First-principles data

hexagonal NaSm3GeS7 [P6_3, No. 173], absolute temperature 300 K
functional: DFT-r2SCAN
lattice thermal conductivity: 2.1 W/(m K)
isotopically pure lattice thermal conductivity: 2.1 W/(m K)
lattice thermal conductivity in 100 nm grains: 1.4 W/(m K)
lattice thermal diffusivity: 1.2 mm²/s
isochoric heat capacity: 1.75 MJ/(m³ K)
heat capacity weighted anharmonic linewidth percent of frequency: 1.8

orthorhombic Y2AlInN4 [Cmmm, No. 65]
functional: PET-OMAD-S (machine-learned potential)
energy of formation: -1.0 eV/atom

(001) orthorhombic Ho3Co2Ge3 surface [Cmcm, No. 63], HoGe-terminated, with Ho beneath and, on the other side, Ho-terminated, with Co beneath
functional: DFT-r2SCAN
mean surface energy: 1.31 J/m²
mean tensile surface stress averaged over directions: 1.3 N/m

monoclinic Ag2Co2NpS6 [C2/m, No. 12]
functional: DFT-r2SCAN
energy above hull: 89 meV/atom
cohesive energy: 4.11 eV/atom
density: 6.35 g/cm³
formation energy with spin-orbit coupling: -0.717 eV/atom

tetragonal ZrNi12 [I4/mmm, No. 139]
functional: DFT-r2SCAN
electrons per atom (filled shells, Zr 4d): 3.0
band centre from the Fermi level (filled shells, Zr 4d): -3.04 eV
electrons per atom (filled shells, Ni 3d): 8.8
band centre from the Fermi level (filled shells, Ni 3d): -2.20 eV

trigonal NiZn2Al6 [P31m, No. 157], neutral aluminum-site vacancy (4-fold site), 27-atom simulation cell
functional: DFT (LDA)
density of states within about 0.4 eV of the Fermi level: 0.375 states/eV per atom

NaCr3V2Se8 [C2/m]
functional: DFT-r2SCAN
other spins edge below the valence band top: 0.28 eV
other spins edge above the conduction band bottom: 0.62 eV

orthorhombic Nb3GaSi [Cmmm, No. 65]
functional: DFT-r2SCAN
resistivity times mean free path along worst axis: 24.3 ×10⁻¹⁶ Ω m²

trigonal yttrium fluoride (YF3) [P-3c1, No. 165]
functional: DFT-r2SCAN
static permittivity: 14
lab value: YF3 (Pnma): static permittivity = 15.8 (along c, 295 K, polarized infrared reflectance)

monoclinic Ce3Th3O11 [Pm, No. 6]
functional: r2SCAN+U
volume: 15 Å³/atom

orthorhombic RbBaPdF6 [Imma, No. 74]
functional: DFT-HSE06
sizes of the largest moments within atomic spheres (Pd): 0.61 μB

monoclinic SrIrGa [C2/m, No. 12]
functional: DFT-r2SCAN
interband ε2 (3 eV): 11
interband ε2 (5 eV): 5.3

RbOCN [Ima2]
functional: DFT-r2SCAN
mean Bader charge (Rb): 0.89 e
mean Bader charge (C): 1.93 e
mean Bader charge (O): -1.32 e
mean Bader charge (N): -1.50 e

trigonal selenium [P3_121, No. 152], +0.75% [1-100] uniaxial strain
functional: MS-B86bl
theoretical smallest direct gap: 1.842 eV
lab value: unstrained Se (P3221): smallest direct gap = 1.95 eV (at an unstated temperature)

tetragonal potassium hexafluoronickelate(III) (K3NiF6) [I4/m, No. 87]
functional: r2SCAN+U shifted to the HSE06 gap
refractive index at long wavelengths: 1.48
electronic permittivity: 2.18
refractive index at 589 nm: 1.49
birefringence at long wavelengths: 0.070
birefringence at 589 nm: 0.079
Abbe number: 41

cubic ScMgAg2 [Fm-3m, No. 225]
functional: DFT-r2SCAN
phonon-limited resistivity at 300 K along the best direction in r2SCAN: 13.82 μΩ cm
ratio of the highest to the lowest resistivity by direction in r2SCAN: 1.00
phonon-limited resistivity at 77 K by Ziman's formula in r2SCAN: 2.65 μΩ cm
rise of the phonon-limited resistivity with temperature at 300 K in r2SCAN: 0.352 % per K
Drude lifetime of the electrons at 300 K in r2SCAN: 11.7 fs
plasma energy in r2SCAN: 5.51 eV

BaMn4O8 [I4/m]
functional: DFT-r2SCAN
volume: 11 Å³/atom

Pb4SBr6 [Cm]
functional: r2SCAN shifted to the HSE06 gap + SOC
theoretical onset above band gap: 0.13 eV
onset of direct absorption at 10 per μm: 3.10 eV
direct absorption at 589 nm: 0.00 per μm
efficiency of an ideal solar cell 0.5 μm thick by direct absorption: 9.5 %

tetragonal Ag2NiVSe4 [P-42m, No. 111]
functional: r2SCAN+rVV10 shifted to the HSE06 gap
theoretical onset above band gap: 0.00 eV
onset of direct absorption at 10 per μm: 1.68 eV
direct absorption at 589 nm: 14 per μm
efficiency of an ideal solar cell 0.5 μm thick by direct absorption: 32.2 %

orthorhombic Er2Ni2Ga [Immm, No. 71]
functional: DFT-r2SCAN
remark: metallic, and in good metals electrons carry most of the heat
bulk over shear modulus: 2.58
longitudinal sound speed: 4.03 km/s
transverse sound speed: 2.04 km/s
mean sound speed: 2.28 km/s
Debye temperature: 261 K
minimum lattice thermal conductivity: 0.66 W/(m K)

monoclinic AgMnF4·4H2O [P2_1/m, No. 11]
functional: r2SCAN+U+rVV10
mean spins with what they induce (Mn): 4 μB

hexagonal GdHBr2 [P6_3/mmc, No. 194], lattice fixed to that of ErHBr2
functional: rVV10
remark: without LO-TO splitting
top optical phonon: 1139 cm-1

Sr5Ti2N6 [C2/c], N vacancy, site 8f at 0.06 0.48 0.38
functional: r2SCAN with HSE06 band edges
unpaired electrons (charge +2): 1
unpaired electrons (charge +1): 0.00
unpaired electrons (charge 0): 1

Zn4Si [P-3m1], no spin
functional: DFT-r2SCAN
density: 6.66 g/cm³
cohesive energy: 1.97 eV/atom
states at Fermi level: 0.266 per eV per atom